CuC5O6N3H5 (C2/c, 160 atoms per cell, 293 K, diffraction) by measurement -> unit cell volume 1737 Å³